| formula | space group | lab value | method | volume [Å³/atom] |
|---|---|---|---|---|
| BiF3 | No. 44 | BiF3 (Fm-3m): volume = 12.09 Å³/atom (295 K, diffraction) | r²SCAN+rVV10 | 14 |